Calculated properties

## Ti₂PdNiZn₂In₂ (P4̄m2, #115)
HSE06 hybrid DFT results
lowest optical phonon at the zone centre (negative if imaginary): 27.01 cm⁻¹

## G-lanthanum disilicate (P2₁/c, #14)
r2SCAN+rVV10 results
bulk modulus: 90 GPa

## CuSc6Se5 (C2/m)
r2SCAN meta-GGA results
field gradient Vzz (Cu): 0.55 ×10²¹ V/m²
field gradient's asymmetry (Cu): 0.94
quadrupole coupling size (Cu): 2.95 MHz
highest NQR line (Cu): 1.68 MHz

## Eu₃Bi₄S₉ (Pnma, #62)
r2SCAN+rVV10 results
magnetic moment: 1.30 μB per atom

## YbNiSi₂(001) surface (Cmcm, #63), non-spin-polarized
r2SCAN meta-GGA results
surface energy: 1.49 J/m²

## HfZrMoPd (F4̄3m, #216)
r2SCAN meta-GGA results
interband ε2 (3 eV): 13
interband ε2 (5 eV): 8.7

## Mg₃ZnTe₄ (P4̄3m, #215), vanadium atom occupying a magnesium lattice site
r2SCAN+rVV10 with HSE06 band edges results
transition level above valence band (+1/0): 1.21 eV
transition level below conduction band (+1/0): 1.61 eV
transition level above valence band (0/-1): 2.72 eV
transition level below conduction band (0/-1): 0.10 eV

## Sc₂Ni₂Zn (C2/c, #15)
r2SCAN meta-GGA results
absorption of a small sphere in water (400 to 700 nm): 17 μm²/μm³
absorption of a small sphere in water (700 to 1350 nm): 5.3 μm²/μm³

## Ba₆MgAg₅ (Cmmm, #65)
r2SCAN meta-GGA results
volume: 35.1 Å³ per atom

## MoCoP (Pnma, #62)
r2SCAN meta-GGA results
formation energy: -0.56 eV per atom

## zinc-blende aluminum arsenide (F4̄3m, #216), bromine atom occupying an arsenic lattice site, 1/27 substitution
M08-SO results
calculated widest gap near the Fermi level: 2.520 eV
experiment: undoped AlAs (cubic, F-43m): band gap = 2.16 eV (indirect)

## TaFeRuAl (F-43m)
r2SCAN meta-GGA results
shear modulus: 148 GPa
Young's modulus: 371 GPa
Poisson ratio: 0.25
density: 11.1 g/cm³
hydrostatic bulk modulus: 247 GPa
universal anisotropy index: 0.00

## GaCr₃TiSe₈ (R3m, #160)
r2SCAN meta-GGA results
nearest neighbours (Ga–Se): 2.42 Å
nearest neighbours (Ti–Se): 2.42 Å
nearest neighbours (Cr–Se): 2.48 Å

## IrSe₂Br₁₂ (C2/m, #12)
r2SCAN+rVV10 results
magnetic moment: 0.07 μB per atom

## La₆SbP₂Te₃ (C2/m, #12)
r2SCAN+rVV10 results
states at the Fermi level per eV per atom of its element (Te 5p): 0.063

## WTeO₆ (R3̄, #148)
r2SCAN+U results
mass that the first step gives off as O2: 2.0 %

## Np(PO₄)F (C2/m, #12)
r2SCAN meta-GGA results
distance to the next valence band of its spin: 0.06 eV

## Rb2AgAsS4 (P-1), electrons
HSE06 + spin-orbit coupling results
highest power factor over relaxation time (with a coefficient of at least 100 microvolt per K, 300 K): 3.3 ×10¹⁰ W/(m K² s)

## tantalum pentoxide (C2/m, #12), +1.6% uniaxial deformation along [001]
HSE06 hybrid DFT results
volume: 18.2 Å³ per atom
experiment: unstrained Ta2O5 (Pmmm): volume = 12.73 Å³/atom (diffraction)

## InGa₃As₃Sb (P3m1, #156), tin atom occupying an arsenic lattice site (next to 3 Ga and 1 In), 1/12 substitution
HSE06 hybrid DFT results
calculated gap between filled and empty levels: 0.000 eV

## ZrIr₂/InGaP₂(110) metal-semiconductor junction
r2SCAN meta-GGA results
interface energy: 0.43 J/m²

## Sc₄AsSbPBi (P2/m, #10)
GGA-PBEsol results
density of states within about 0.4 eV of the Fermi level: 0.184 states/eV per atom
shear modulus (Hill average): 44.43 GPa
Young's modulus (Hill average): 112.5 GPa
highest zone-centre vibration of the computed cell: 292.4 cm⁻¹
energy of mixing from Sc4AsSb2Bi and Sc4AsP2Bi in the P2/m structure: 77.72 meV/atom
Poisson's ratio (Hill average): 0.266

## Mo₃VS₈ (P6₃/mmc, #194)
HSE06 hybrid DFT results
remark: doubtful: it includes the strain energy of another functional's geometry
formation energy: -0.93 eV per atom

## Ti4C2O (C2/m)
r2SCAN meta-GGA results
mean interband ε2 from 800 to 2500 nm: 29

## Ge₂ZrTiO₆ (Pm, #6)
SOGGA11-X results
calculated band gap: 5.59 eV

## AgScW₂O₈ (C2/c, #15)
r2SCAN meta-GGA results
electron Frohlich coupling: 2.65
electron polaron binding: 199 meV
mean longitudinal polar phonon: 72 meV

## Fe₂MnGeN(100) surface (I4/mcm, #140), slab thickness = 5.1 Å
HSE06 hybrid DFT results
remark: not the ground state
magnetic moment: 1.75 μB per atom

## WFe₂Co₉Ga₄ (P4/mmm, #123)
r2SCAN meta-GGA results
formation energy: -0.13 eV per atom

## C₇H₁₂N₆ (P1̄, #2)
r2SCAN+rVV10 results
bulk modulus: 21 GPa

## Nb₄N₅ (I4/m, #87)
r2SCAN meta-GGA results
bulk modulus: 290 GPa

## Ho₂GeI₂ (R3̄m, #166)
r2SCAN+rVV10 results
band centre from the valence band top (filled shells, I 5p): -3.56 eV

## Y₂Ni₄ZnSn₃ (P4̄m2, #115)
r2SCAN meta-GGA results
wavelength (dip in reflectance): 510 nm
reflectance (dip in reflectance): 36 %